Simulation summary

| crystal | symmetry | system | measured | theory | remark | result |
|---|---|---|---|---|---|---|
| cubic rubidium calcium fluoride | - | - | a = 4.452 Å (cubic perovskite, X-ray powder diffraction) | r2SCAN+D3 | - | lattice constant a 4.432 Å |
| Pd7MnAs2Te2 | I4/mmm, #139 | - | - | DFT (r2SCAN) | - | mean Bader charge (Mn) 0.96 e; mean Bader charge (Pd) -0.22 e; mean Bader charge (As) 0.19 e; mean Bader charge (Te) 0.11 e |
| ThLi2GeSe4 | P2/m, #10 | - | - | PET-MAD-S 1.6 (machine-learned potential) | - | lowest optical phonon at the zone centre (negative if imaginary) -58.25 cm⁻¹ |
| BaMg5As4 | P-3m1 | - | - | DFT (r2SCAN) | - | electrons per atom (filled shells, Ba 5p) 6.0; band centre from the valence band top (filled shells, Ba 5p) -13.21 eV; electrons per atom (filled shells, As 4s) 1.8; band centre from the valence band top (filled shells, As 4s) -10.08 eV; electrons per atom (filled shells, As 4p) 5.0; band centre from the valence band top (filled shells, As 4p) -1.96 eV |
| AgK5O2S | P4/mmm, #123 | point defect Vac_S, in the growth that favours it most | - | r2SCAN+rVV10 with HSE06 band edges | further charges may be stable | formation energy with Fermi level at valence band top (charge +2) -1.87 eV; formation energy with Fermi level at valence band top (charge +1) -0.65 eV; formation energy with Fermi level at valence band top (charge 0) 1.47 eV |
| Ga4Rh2CoLa | R-3m, #166 | - | - | DFT (r2SCAN) | - | field gradient Vzz (La) 4.27 ×10²¹ V/m²; field gradient's asymmetry (La) 0.07; quadrupole coupling size (La) 21.3 MHz; highest NQR line (La) 4.56 MHz; field gradient Vzz (Co) -1.24 ×10²¹ V/m²; field gradient's asymmetry (Co) 0.10 |
| perovskite dysprosium orthoferrite | - | - | formation enthalpy = -1370 kJ/mol, or -2.839 eV/atom (298.15 K, solid-state electrochemical cells and DSC) | hybrid DFT (HSE06) | - | formation energy -2.77 eV per atom |
| amorphous 35.1Ta2O5–25.7ZnO–23TiO2–16.2GeO2 (mol%) | - | - | - | r2SCAN+rVV10 | a learned potential made the glass; this method failed its lab check; its conductivities tend to be low | Allen-Feldman thermal conductivity (100 K) 0.377 W/(m K); Allen-Feldman thermal conductivity (150 K) 0.513 W/(m K); Allen-Feldman thermal conductivity (200 K) 0.612 W/(m K); Allen-Feldman thermal conductivity (250 K) 0.684 W/(m K); Allen-Feldman thermal conductivity (400 K) 0.807 W/(m K); Allen-Feldman thermal conductivity (500 K) 0.847 W/(m K) |
| C3H7MnNO7 | P2_12_12_1, #19 | - | volume = 10.78 Å³/atom (293 K, diffraction) | r2SCAN+U+rVV10 | - | volume 10.3 Å³ per atom |
| CsPbLaF6 | P3 | - | - | DFT (r2SCAN) | - | density 6.38 g/cm³; energy above competing phases 21 meV/atom; cohesive energy 4.90 eV/atom |
| cubic VN (100) with a trigonal La2O3 (0001) overlayer | - | - | - | r2SCAN+rVV10 | an idealized interface; this method failed its lab check | inverse interface capacitance with frozen ions 0.2 m²/F; added equivalent oxide thickness with frozen ions 0.1 Å |
| In4CuIrSc2 | Amm2, #38 | - | - | DFT (r2SCAN) | metallic, and in good metals electrons carry most of the heat | bulk over shear modulus 2.61; longitudinal sound speed 4.26 km/s; transverse sound speed 2.14 km/s; mean sound speed 2.40 km/s; Debye temperature 264 K; minimum lattice thermal conductivity 0.65 W/(m K) |